Calculated properties

Within r2SCAN, Sr₃Ag₁₁ (Immm, No. 71) is found to have a 450 nm reflectance of 67 %, a 550 nm reflectance of 72 %, a 633 nm reflectance of 76 % and a 650 nm reflectance of 76 %.

Co₂Ni₅Ir (Immm, No. 71) was studied in r2SCAN, where its mean atomic volume equals 11.2 A^3/atom.

Within r2SCAN, Pd₂PtGe₂ (Cmc2₁, No. 36) is found to have a DOS at E_F with SOC of 0.30 per eV per atom.

Within HISS, LaAlSeS (Pm, No. 6) (-1.6% (001) biaxial strain) is found to have a softest optical mode frequency at q = 0 (negative if unstable) of 127.7 1/cm.

Within r2SCAN, Ti₅S₈ (C2/m, No. 12) is found to have an average voltage vs. Li down to 0.05 V of 0.96 V, a Li storage capacity down to 0.05 V of 865 mAh/g and a volume expansion on discharge to 0.05 V vs. Li metal of 92 %.

Within r2SCAN+rVV10, SrAgTe₂Se₄ (I-42m, No. 121) is found to have an interband contribution to ε_2 at 0.5 eV of 130, an interband contribution to ε_2 at 0.75 eV of 50, an interband contribution to ε_2 at 1 eV of 26, an interband contribution to ε_2 at 1.25 eV of 18, an interband contribution to ε_2 at 1.5 eV of 11 and an interband contribution to ε_2 at 2 eV of 10.

Experimentally, unstrained ScAgO2 (R-3m) has an optical gap of 3.8 eV (powder, diffuse reflectance). Within HSE06, ScAgO₂ (P6₃/mmc, No. 194) (lattice parameters set to LuAgO₂ values) is found to have a calculated energy gap of 3.53 eV.

Mn₂CrGeS₆ (R3, No. 146) was studied in r2SCAN, where its high-frequency edge of the phonon DOS equals 325 1/cm, its average phonon frequency equals 209 1/cm, its Debye temperature θ_D from the average phonon frequency equals 402 K, its widest gap in the phonon density of states equals 0 1/cm, its E_ZPE equals 39.0 meV atom⁻¹ and its specific heat at constant volume at 298 K equals 0.532 J/g·K.